HSEsol predicts that BaAgSi2P3 (P2_1/m, #11) has a calculated band gap of 1.46 eV.

HSE06 hybrid DFT predicts that Tl4ZrS4 (P-1, #2) has a calculated band gap of 2.08 eV.

HSE06 hybrid DFT gives PrPm2In3Te6 (C2/m, #12) (remark: 4f levels left out) a calculated band gap of 0.12 eV.

HSE06 hybrid DFT predicts that Sr2AuP (R-3m) has a calculated band gap of 0.84 eV.

HSE06 hybrid DFT gives Cs4Ag2AsP (Amm2, #38) a calculated band gap of 1.60 eV.

r²SCAN+D3(BJ) gives CdI2-type hafnium diselenide (+1% uniaxial strain along [0001], other dimensions held) a calculated band gap of 0.82 eV. Measurements on unstrained HfSe2 (P-3m1) find a band gap of 1.31 eV (20 K, transmittance and thermoreflectance).

HSE06 hybrid DFT gives Na2Pb3PuS6 (C2/m, #12) a calculated band gap of 1.24 eV.

HSE06 hybrid DFT predicts that Th2PuN5 (C2/c, #15) has a calculated band gap of 1.39 eV.

vdW-DF3-opt2 gives PbMgSe2 (Pmmn, #59) a calculated band gap of 0.85 eV.

DFT-LDA predicts that HfNbTa6C4 (Cm) has a calculated band gap of 0.00 eV.

HSE06 hybrid DFT gives Bi4Se3O4 (Amm2, #38) (-2.4% biaxial strain in the (010) plane) a calculated band gap of 1.23 eV.

HSE06 hybrid DFT gives KYSe2 (R-3m) a calculated band gap of 2.77 eV.